Within r2SCAN+rVV10, cubic Cs2ThCl6 [Fm-3m, no. 225] is found to have an atomic volume of 33.3 A^3/atom. Experimentally, Cs2ThCl6 (P-3m1) has a volume of 33.68 Å³/atom (diffraction). Within DFT-LDA, tetragonal LaSF [P4/nmm, no. 129] (+1.5% equibiaxial strain in (001)) is found to have a strain energy Es of 4.063 meV/atom and an average in-plane normal stress (+ tensile, − compressive) of 2.318 GPa. Within PBE+D3(BJ), a freestanding sheet of monoclinic Pb3SnI8 [P2/m, no. 10] (2L) is found to have a cleaving energy of 0.20 J/m2. Within r2SCAN+rVV10, Cd2(BF4)As [I-42d] is found to have an E_form of -2.06 eV/atom. TiFe2Ge2 [I4/mmm] was studied in r²SCAN, where its calculated density equals 6.96 g/cc, its atomization energy per atom equals 4.52 eV/atom and its Fermi-level density of states equals 0.44 per eV per atom. Within r²SCAN, orthorhombic NaBeH3 [Cmcm, no. 63] is found to have a calculated density of 0.82 g/cc, a ΔE vs. competing phases of 83 meV/atom and an atomization energy per atom of 2.56 eV/atom. B2O3 [Fdd2] was studied in r²SCAN, where its calculated density equals 2.15 g/cc, its ΔE vs. competing phases equals 36 meV/atom and its atomization energy per atom equals 6.69 eV/atom. When B2O3 (amorphous) is measured, the density is 1.844 g/cm³ (291 to 298 K). When B2O3 (phase not stated) is measured, the cohesive energy is 6.467 eV per atom (heats of formation). Within r2SCAN+rVV10, cubic Cs2NaSbF6 [Fm-3m, no. 225] is found to have a magnetic moment of 0.00 μ_B/atom. tetragonal BaPbMo2O8 [I-4, no. 82] was studied in GGA-PBEsol, where its incompressibility equals 69 GPa. cubic MgNi2Bi [Fm-3m, no. 225] was studied in r²SCAN, where its calculated density equals 9.34 g/cc, its atomization energy per atom equals 3.28 eV/atom and its Fermi-level density of states equals 0.445 per eV per atom. Neutral Al on the P site in monoclinic Al2NP [Cm, no. 8] (32-atom supercell, -2.25% in-plane biaxial strain, (10-10)-oriented in the ordered crystal's frame) was studied in DFT-LDA, where its theoretical width of the largest electronic gap close to EF equals 0.383 eV and its theoretical energy separation between the highest filled and lowest empty states equals 0.000 eV. tetragonal Tl3BaCl5 [I4/mmm, no. 139] was studied in a fit to the RPA's screening (on r2SCAN's bands), where its screening parameter equals 1.22 Å⁻¹.